compound & symmetry & case & measured & theory & remark & result \\
\hline
HfY2MgO6 & R3 & S incorporated on the O sublattice (site 1 of 2), 1 out of 24 & - & DD-RSH-CAM & - & theoretical max. energy gap near EF 6.827 eV; theoretical HOMO-LUMO energy gap ΔEHL 6.827 eV \\
CdZn3O4 & I-42m & Sb substituting for Cd, 1 in 4 & CdZn3O4 (alloy, P63mc): band gap = 2.46 eV (film, near-band-edge luminescence) & PBEsol & - & theoretical max. energy gap near EF 0.621 eV; theoretical HOMO-LUMO energy gap ΔEHL 0.000 eV \\
HfSiO4 & I41/amd & In substituting for Si, 1 in 8 & undoped HfSiO4 (amorphous): band gap = 6.0 eV & HSE06 & - & theoretical max. energy gap near EF 6.462 eV; theoretical HOMO-LUMO energy gap ΔEHL 0.000 eV \\
Cd5B3O9Cl & Cm & - & - & HSE06 & - & theoretical max. energy gap near EF 3.578 eV; theoretical HOMO-LUMO energy gap ΔEHL 3.578 eV \\
Bi2Ba2O2Se3 & C2/m & Ge incorporated on the Bi sublattice, 1 out of 6 & - & r2SCAN & - & theoretical max. energy gap near EF 1.335 eV; theoretical HOMO-LUMO energy gap ΔEHL 0.000 eV \\
MnAg2GeS4 & I-4 & - & - & OFR2 & - & theoretical max. energy gap near EF 1.181 eV; theoretical HOMO-LUMO energy gap ΔEHL 1.181 eV \\
TlAgCs2F6 & Fm-3m & - & - & RS-DDH & doubtful & theoretical max. energy gap near EF 3.108 eV \\
copper(I) dicyanamide & Cmcm & Fe incorporated on the Cu sublattice, 1 out of 6 & - & GW (G₀W₀@r²SCAN) & - & theoretical max. energy gap near EF 1.148 eV; theoretical HOMO-LUMO energy gap ΔEHL 0.837 eV \\
silver bismuth tungstate & C2/m & - & - & vdW-DF2 & - & theoretical max. energy gap near EF 2.580 eV; theoretical HOMO-LUMO energy gap ΔEHL 2.580 eV \\
Al5PAs2Sb2 & R3m & - & - & r²SCAN0 & - & theoretical max. energy gap near EF 2.260 eV; theoretical HOMO-LUMO energy gap ΔEHL 2.260 eV \\
Zn2CdPbSe4 & I-4 & Ag incorporated on the Pb sublattice, 1 out of 4 & - & HSE06 & - & theoretical max. energy gap near EF 1.448 eV; theoretical HOMO-LUMO energy gap ΔEHL 0.000 eV \\
NaSrVF6 & P312 & - & - & PBE0 & doubtful & theoretical max. energy gap near EF 4.535 eV \\